formula & symmetry & system & theory & volume [Å³ per atom] & observed \\
\hline
LiMn$_{3}$CrO$_{8}$ & R3m & - & r2SCAN+U & 10.4 & - \\
A15 V$_{3}$Au & - & biaxial ε$_{∥}$ = -1.6%, (110) plane & PBEsol & 13.7 & unstrained V3Au (Pm-3m): volume = 15.57 Å³/atom (diffraction) \\
ordered Ti$_{2}$Al$_{0.5}$Ga$_{0.5}$O & P$\bar{6}$m2 & (1,1) superlattice & r²SCAN & 12.7 & - \\
GaAl4P4Sb & R3m & - & GFN1-xTB (tight binding) & 22.2 & - \\